{"compound": "ScTiNi₁₄", "space_group": "No. 123", "method": "DFT (r2SCAN)", "energy above the convex hull [meV atom⁻¹]": 55, "cohesive energy of the solid [eV per atom]": 4.78, "density of states at the Fermi level [per eV per atom]": 1.07, "γ_band [mJ/(mol K²)]": 40.3, "calculated density [g/cm3]": 8.45}
{"compound": "TiCu₂P", "space_group": "No. 141", "method": "DFT (r2SCAN)", "vibrational entropy at 50 K [J/(mol K)]": 5.6, "vibrational entropy at 100 K [J/(mol K)]": 27.2, "vibrational entropy at 200 K [J/(mol K)]": 73.2, "vibrational entropy at 298 K [J/(mol K)]": 107.2, "vibrational entropy at 600 K [J/(mol K)]": 173.2, "vibrational entropy at 1000 K [J/(mol K)]": 223.6}
{"compound": "MgNb₂Pt₄Zn", "space_group": "No. 166", "method": "PBEsol+DMFT", "Sommerfeld parameter γ [mJ/(mol K²)]": 13.840}
{"compound": "CaRh2Ge2", "space_group": "I4/mmm", "method": "PBEsol+DMFT", "Sommerfeld parameter γ [mJ/(mol K²)]": 3.780}
{"compound": "VWPt₆", "space_group": "No. 187", "method": "PBEsol+DMFT", "Sommerfeld parameter γ [mJ/(mol K²)]": 13.952}
{"compound": "CuTi₂Sb₃", "space_group": "No. 115", "method": "PBEsol+DMFT", "Sommerfeld parameter γ [mJ/(mol K²)]": 15.558}
{"compound": "La₂RhAgZn", "space_group": "No. 11", "method": "DFT (r2SCAN)", "energy above the convex hull [meV atom⁻¹]": 34, "cohesive energy of the solid [eV per atom]": 4.04, "density of states at the Fermi level [per eV per atom]": 0.58, "γ_band [mJ/(mol K²)]": 6.80, "calculated density [g/cm3]": 7.50}
{"compound": "ZrCo₃Si₂", "space_group": "No. 191", "method": "DFT (r2SCAN)", "energy above the convex hull [meV atom⁻¹]": 41, "cohesive energy of the solid [eV per atom]": 5.45, "density of states at the Fermi level [per eV per atom]": 0.45, "γ_band [mJ/(mol K²)]": 6.36, "calculated density [g/cm3]": 7.14}
{"compound": "Mg2PdAl3", "space_group": "P63/mmc", "method": "DFT (r2SCAN)", "energy above the convex hull [meV atom⁻¹]": 0.0, "cohesive energy of the solid [eV per atom]": 3.46, "density of states at the Fermi level [per eV per atom]": 0.26, "γ_band [mJ/(mol K²)]": 3.60, "calculated density [g/cm3]": 3.83}
{"compound": "Hf₂NbIn", "space_group": "No. 123", "method": "DFT (r2SCAN)", "energy above the convex hull [meV atom⁻¹]": 0.0, "cohesive energy of the solid [eV per atom]": 5.57, "density of states at the Fermi level [per eV per atom]": 0.83, "γ_band [mJ/(mol K²)]": 7.80, "calculated density [g/cm3]": 11.22, "DFT+SOC formation energy [eV per atom]": -0.186}
{"compound": "glassy silicon phosphorus aluminum oxide (P/(Si+P+Al) = 0.25, Al/(Si+P+Al) = 0.16)", "method": "r2SCAN+rVV10", "remark": "a learned potential made the glass", "vibrational entropy at 300 K [k_B per atom]": 1.72, "ZPVE [meV atom⁻¹]": 104}
{"compound": "Zr₅InPb₃", "space_group": "No. 193", "method": "DFT (r2SCAN)", "energy above the convex hull [meV atom⁻¹]": 0.0, "cohesive energy of the solid [eV per atom]": 4.78, "density of states at the Fermi level [per eV per atom]": 0.58, "γ_band [mJ/(mol K²)]": 12.33, "calculated density [g/cm3]": 9.59, "DFT+SOC formation energy [eV per atom]": -0.421}
{"compound": "ScRuCo2C", "space_group": "P4/mmm", "system": "+1% biaxial strain in the (001) plane", "method": "PBEsol+DMFT", "Sommerfeld parameter γ [mJ/(mol K²)]": 17.035}
{"compound": "BaAg₄In₆", "space_group": "No. 187", "method": "DFT (r2SCAN)", "energy above the convex hull [meV atom⁻¹]": 21, "cohesive energy of the solid [eV per atom]": 2.78, "density of states at the Fermi level [per eV per atom]": 0.35, "γ_band [mJ/(mol K²)]": 9.1, "calculated density [g/cm3]": 7.93}
{"compound": "Y₂Ru", "space_group": "No. 139", "method": "r2SCAN+rVV10", "energy above the convex hull [meV atom⁻¹]": 1, "cohesive energy of the solid [eV per atom]": 5.43, "density of states at the Fermi level [per eV per atom]": 0.39, "γ_band [mJ/(mol K²)]": 2.73, "calculated density [g/cm3]": 6.19}
{"compound": "ScNbGe", "space_group": "I4/mmm", "method": "DFT (r2SCAN)", "energy above the convex hull [meV atom⁻¹]": 20, "cohesive energy of the solid [eV per atom]": 5.48, "density of states at the Fermi level [per eV per atom]": 0.74, "γ_band [mJ/(mol K²)]": 5.22, "calculated density [g/cm3]": 6.18}
{"compound": "SrAu₂ZnGe", "space_group": "No. 44", "method": "DFT (r2SCAN)", "energy above the convex hull [meV atom⁻¹]": 46, "cohesive energy of the solid [eV per atom]": 3.32, "density of states at the Fermi level [per eV per atom]": 0.35, "γ_band [mJ/(mol K²)]": 4.20, "calculated density [g/cm3]": 9.57, "DFT+SOC formation energy [eV per atom]": -0.528}
{"compound": "La2Cu3Au", "space_group": "Fmmm", "method": "DFT (r2SCAN)", "energy above the convex hull [meV atom⁻¹]": 12, "cohesive energy of the solid [eV per atom]": 4.23, "density of states at the Fermi level [per eV per atom]": 0.58, "γ_band [mJ/(mol K²)]": 8.22, "calculated density [g/cm3]": 8.50, "DFT+SOC formation energy [eV per atom]": -0.410}
{"compound": "Au₆NiBi", "space_group": "No. 123", "method": "PBEsol+DMFT", "Sommerfeld parameter γ [mJ/(mol K²)]": 9.648}
{"compound": "SrLa₂Pt", "space_group": "No. 160", "method": "DFT (r2SCAN)", "energy above the convex hull [meV atom⁻¹]": 64, "cohesive energy of the solid [eV per atom]": 4.46, "density of states at the Fermi level [per eV per atom]": 0.95, "γ_band [mJ/(mol K²)]": 8.92, "calculated density [g/cm3]": 5.73, "DFT+SOC formation energy [eV per atom]": -0.613}
{"compound": "Mg₃Rh₂PdSn₃", "space_group": "No. 189", "method": "DFT (r2SCAN)", "energy above the convex hull [meV atom⁻¹]": 67, "cohesive energy of the solid [eV per atom]": 3.78, "density of states at the Fermi level [per eV per atom]": 0.21, "γ_band [mJ/(mol K²)]": 4.41, "calculated density [g/cm3]": 7.66, "DFT+SOC formation energy [eV per atom]": -0.457}
{"compound": "LaRh₂Si₂N", "space_group": "No. 139", "system": "+1.5% equibiaxial strain in (100)", "method": "PBEsol+DMFT", "Sommerfeld parameter γ [mJ/(mol K²)]": 5.148}
{"compound": "NbMnCo₂", "space_group": "No. 123", "method": "DFT (r2SCAN)", "energy above the convex hull [meV atom⁻¹]": 64, "cohesive energy of the solid [eV per atom]": 4.94, "density of states at the Fermi level [per eV per atom]": 0.47, "γ_band [mJ/(mol K²)]": 4.44, "calculated density [g/cm3]": 8.31}
{"compound": "Ca₂OsO₆", "space_group": "No. 136", "method": "DFT (r2SCAN)", "constant-volume heat capacity (Cv, 50 K) [J/(mol K)]": 29.7, "constant-volume heat capacity (Cv, 100 K) [J/(mol K)]": 73.8, "constant-volume heat capacity (Cv, 200 K) [J/(mol K)]": 135.9, "constant-volume heat capacity (Cv, 298 K) [J/(mol K)]": 170.1, "constant-volume heat capacity (Cv, 600 K) [J/(mol K)]": 207.0, "constant-volume heat capacity (Cv, 1000 K) [J/(mol K)]": 217.8}
{"compound": "monoclinic AlNbO₄", "method": "first-order quasi-harmonic phonons in HSE06 (with r2SCAN's k-mesh correction)", "coefficient of linear thermal expansion αL at 300 K, averaged over directions (HSE06 hybrid functional) [ppm/K]": 3.6, "HSE06 average coefficient of linear thermal expansion between 300 and 1000 K [ppm/K]": 5.0, "average Grüneisen parameter at 300 K (HSE06)": 0.83, "thermal pressure coefficient γV at 300 K calculated with HSE06 [MPa/K]": 2.04, "HSE06 bulk modulus (Reuss average) at 300 K [GPa]": 189.6, "constant-pressure heat capacity Cp at 300 K (HSE06) [J/(mol K)]": 105.0, "experiment": "heat capacity 98.88 J/(mol K) (polycrystal, 273 K, DSC)"}
{"compound": "LiInW₂O₈", "space_group": "No. 15", "method": "DFT (r2SCAN)", "vibrational entropy at 50 K [J/(mol K)]": 16, "vibrational entropy at 100 K [J/(mol K)]": 56, "vibrational entropy at 200 K [J/(mol K)]": 148, "vibrational entropy at 298 K [J/(mol K)]": 227, "vibrational entropy at 600 K [J/(mol K)]": 401, "vibrational entropy at 1000 K [J/(mol K)]": 545}
{"compound": "Ca₃Zn₆Ge₅", "space_group": "No. 59", "method": "DFT (r2SCAN)", "energy above the convex hull [meV atom⁻¹]": 45, "cohesive energy of the solid [eV per atom]": 2.84, "density of states at the Fermi level [per eV per atom]": 0.23, "γ_band [mJ/(mol K²)]": 7.7, "calculated density [g/cm3]": 5.39}
{"compound": "Nb3Pd", "space_group": "Cmmm", "method": "DFT (r2SCAN)", "energy above the convex hull [meV atom⁻¹]": 16, "cohesive energy of the solid [eV per atom]": 6.02, "density of states at the Fermi level [per eV per atom]": 0.80, "γ_band [mJ/(mol K²)]": 7.52, "calculated density [g/cm3]": 9.35}
{"compound": "CsSb₂S₄", "space_group": "No. 2", "method": "r2SCAN+rVV10", "vibrational entropy at 50 K [J/(mol K)]": 47.6, "vibrational entropy at 100 K [J/(mol K)]": 111.3, "vibrational entropy at 200 K [J/(mol K)]": 204.4, "vibrational entropy at 298 K [J/(mol K)]": 267.4, "vibrational entropy at 600 K [J/(mol K)]": 385.0, "vibrational entropy at 1000 K [J/(mol K)]": 473.2}
{"compound": "A15 Mo3Ge", "space_group": "Pm-3n", "method": "PBEsol+DMFT", "Sommerfeld parameter γ [mJ/(mol K²)]": 5.352}
{"compound": "NbPd₆Pt₂", "space_group": "No. 12", "method": "DFT (r2SCAN)", "energy above the convex hull [meV atom⁻¹]": 0.0, "cohesive energy of the solid [eV per atom]": 5.05, "density of states at the Fermi level [per eV per atom]": 0.71, "γ_band [mJ/(mol K²)]": 15.12, "calculated density [g/cm3]": 13.65, "DFT+SOC formation energy [eV per atom]": -0.331}
{"compound": "Sr₂Ag₆InGa", "space_group": "No. 12", "method": "DFT (r2SCAN)", "energy above the convex hull [meV atom⁻¹]": 103, "cohesive energy of the solid [eV per atom]": 2.79, "density of states at the Fermi level [per eV per atom]": 0.31, "γ_band [mJ/(mol K²)]": 7.3, "calculated density [g/cm3]": 6.77}